First-principles data

formula	symmetry	system	theory	remark	result	expt.
anti-Ruddlesden-Popper Ba4Bi2O	-	-	r2SCAN+rVV10	-	shear modulus G 22 GPa; modulus of elasticity in tension 55 GPa	-
Al2AsSb	P3m1	-3.6% biaxial strain in the (10-10) plane	PET-MAD-S 1.6 (machine-learned potential)	-	total energy per atom referenced to zero strain 26.72 meV atom⁻¹; half-trace of the in-plane stress tensor (compression negative) -4.716 GPa	-
chalcopyrite MgSnSb2	-	Sn-on-Sb antisite	r2SCAN+rVV10 with HSE06 band edges	-	N_unpaired (q = 0) 1; N_unpaired (q = -1) 0.00	-
CaMgMo2N4	P21/m	-	DFT-HSE06	-	calculated band gap 0.00 eV	-
AgAuCuSn	-	(010)-oriented slab, roughly 9 angstroms thick, using the ordered phase's crystallographic axes, outermost silver atoms replaced by indium	MGGAC	-	work function φ 4.30 eV	-
ZrPb2S3Se3	P3m1	-	r2SCAN+SOC	-	mean density of states in a window of roughly ±0.2 eV centred on EF 0.103 states/eV per atom	-
Li3Ni2SbO6	C2/m	-	r2SCAN+U	-	largest sphere-integrated spin magnetic moment 1.69 μ_B	ordered moment 1.62 μB (for Ni, low-temperature neutron powder diffraction)
MgHf4N5	I4/m	-	DFT-r2SCAN	-	mean atoms-in-molecules (AIM) basin volume for Mg 4.6 Å^3; mean atoms-in-molecules (AIM) basin volume for Hf 10.9 Å^3; mean atoms-in-molecules (AIM) basin volume for N 13.0 Å^3	-
β-Sr2SiO4	-	Ru on the Sr site (17-fold site), sublattice concentration 1/8	DFT-r2SCAN	-	substitutional energy 8.02 eV	-
RbGd(SeO4)2	C2/m	-	DFT-r2SCAN	-	electric field gradient Vzz at Rb -3.10 ×10²¹ V/m²; (Vxx − Vyy)/Vzz at the Rb site 0.02; magnitude of the Rb quadrupole coupling constant 10.0 MHz; highest Rb NQR frequency 5.00 MHz; electric field gradient Vzz at Gd -6.59 ×10²¹ V/m²; (Vxx − Vyy)/Vzz at the Gd site 0.31	-
ErPdSb	F-43m	-	r2SCAN+rVV10	-	bulk modulus B 104 GPa	-
Sc4Bi3	I-43d	-	r2SCAN+rVV10	-	Fermi-level DOS projected onto Sc 3d orbitals (per eV per Sc atom) 0.47; Fermi-level DOS projected onto Bi 6s orbitals (per eV per Bi atom) 0.005; Fermi-level DOS projected onto Bi 6p orbitals (per eV per Bi atom) 0.087	-
NbW2MoC4	Cmm2	-	DFT-r2SCAN	-	a 5.684 angstrom; b-axis lattice constant 5.886 angstrom; lattice parameter c 5.103 angstrom; mass density 11.76 g cm⁻³; mean distance to the closest neighbouring atom 2.194 angstrom	-
Cu2Si	R-3m	-	DFT-HSE06	-	minimum optical phonon frequency ω_min at the Γ point (imaginary modes negative) 73.41 cm-1	-
Ba8Au2In	C2/m	-	DFT-r2SCAN	-	local magnetic moment on In 0.08 μ_B	-
Mo2GaC	R3m	-	SevenNet-l3i5 (machine-learned potential)	-	mean atomic volume 13.5 Å3/atom	-
Ca3ZnMnO6	R-3c	-	r2SCAN+U	-	mean atoms-in-molecules (AIM) basin volume for Ca 11.3 Å^3; mean atoms-in-molecules (AIM) basin volume for Zn 10.0 Å^3; mean atoms-in-molecules (AIM) basin volume for Mn 6.4 Å^3; mean atoms-in-molecules (AIM) basin volume for O 12.8 Å^3	-
monoclinic KGdW2O8	-	-	DFT-r2SCAN	without LO-TO splitting	highest Γ-point phonon frequency 939 cm-1	-
Hf5In2C3	R-3m	-	DFT-r2SCAN	-	elastic stiffness C11 327 GPa; elastic stiffness C12 74.6 GPa; elastic stiffness C13 70.6 GPa; elastic stiffness C33 279 GPa; elastic stiffness C44 97.9 GPa; elastic stiffness C14 1.0 GPa	-
Ag2Te2Se	C2/m	-	DFT-HSE06	-	minimum optical phonon frequency ω_min at the Γ point (imaginary modes negative) 36.39 cm-1	-
ordered Ga0.2Al0.8Sb	R3m	-	PET-OMAD-S+D3(BJ) (machine-learned potential)	-	minimum optical phonon frequency ω_min at the Γ point (imaginary modes negative) 34.83 cm-1; isotropic average of the lattice thermal conductivity tensor at 300 K 28.78 W/m·K; lattice thermal conductivity κ⊥ (normal to c) at 300 K 31.14 W/m·K; c-axis component of the lattice thermal conductivity tensor at 300 K 24.06 W/m·K; orientation-averaged phonon thermal conductivity at 300 K for isotopically pure material 29.30 W/m·K	-
Sr8Cu3In4N5	Immm	-	r2SCAN + spin-orbit coupling	The undoped crystal's own electrons and holes change the coefficient by 10 μV/K or more up to 10²⁰ per cm³ at 300 K, up to 10²⁰ at 600 K and up to 10²¹ at 900 K, and the second set's often at heavier doping and lower temperature too. Those values, of which some even have their sign reversed, hang on the overlap, and on giving electrons and holes the same relaxation time. r2SCAN can close a real gap	intrinsic electrical conductivity in the c direction divided by the relaxation time at 300 K 4.5 ×10¹⁸ per Ω m s; intrinsic electrical conductivity in the c direction divided by the relaxation time at 600 K 5.1 ×10¹⁸ per Ω m s; intrinsic electrical conductivity in the c direction divided by the relaxation time at 900 K 5.7 ×10¹⁸ per Ω m s	-
Cu4Zn4Ga	I4/mmm	-	DFT-r2SCAN	-	interband imaginary permittivity ε″ at 0.5 eV 25; interband imaginary permittivity ε″ at 0.75 eV 15; interband imaginary permittivity ε″ at 1 eV 14; interband imaginary permittivity ε″ at 1.25 eV 19; interband imaginary permittivity ε″ at 1.5 eV 20; interband imaginary permittivity ε″ at 2 eV 16	-
otavite (CdCO3)	-	-	DFT-r2SCAN	-	average self-force constant of Cd 136 N/m; average self-force constant of C 875 N/m; average self-force constant of O 389 N/m	-